Values from experiment

Researchers measured Bi2Sr2Ca2Cu3O10 (2223, I4/mmm, 38 atoms per cell, ceramic, Pb partly substituted for Bi, made with Ca2PbO4 addition, X-ray diffraction) and found that its volume of the unit cell is 541.7 Å³, or 14.25 Å³ per atom. When Ni(PdTe)2 (Ibam, Z = 4, single crystal, 295 K, single-crystal X-ray diffraction) is measured, the volume of the unit cell is 362.9 Å³, or 18.14 Å³ per atom. When YbC2 (α, tetragonal CaC2 type, I4/mmm, Z = 2) is measured, the volume of the unit cell is 80.89 Å³, or 13.48 Å³ per atom. Researchers measured HgH4C4N2Cl2 (C2/m, Z = 2, 293 K, diffraction) and found that its volume of the unit cell is 355.5 Å³, or 13.67 Å³ per atom. Researchers measured Na3NpH2O6 (Fdd2, Z = 8, 100 K, diffraction) and found that its volume of the unit cell is 1220 Å³, or 12.71 Å³ per atom. When NaF (halite structure, Fm-3m, 8 atoms per cell) is measured, the volume of the unit cell is 99.12 Å³, or 12.39 Å³ per atom.